MACE-MPA-0+D3(BJ) (machine-learned potential) run on YAlN2 [P3m1], +3% biaxial strain in the (0001) plane finished: volume = 14.5 Å³ per atom
revPBE+D3(BJ) run on rock salt lithium bromide finished: volume = 19.2 Å³ per atom; vs lab value: volume = 20.81 Å³/atom (diffraction)
r²SCAN+rVV10 run on Pt3HgIn2 [P6/mmm] finished: volume = 20.3 Å³ per atom
r²SCAN+rVV10 run on K2Hg3Ge2S8 [C2] finished: volume = 25.6 Å³ per atom; vs lab value: volume = 25.76 Å³/atom (293 K, diffraction)
PBE run on LiCrV2O6 [C2/c] finished: volume = 11.2 Å³ per atom
PBEsol run on inverse perovskite Ba3PbO [Pm-3m] finished: volume = 31.7 Å³ per atom; vs lab value: volume = 32.54 Å³/atom (diffraction)
r²SCAN run on SrCa2MnN3 [P2_1/m] finished: volume = 17.0 Å³ per atom
MACE-MPA-0 (machine-learned potential) run on VAlN2 [P-4m2] finished: volume = 11.0 Å³ per atom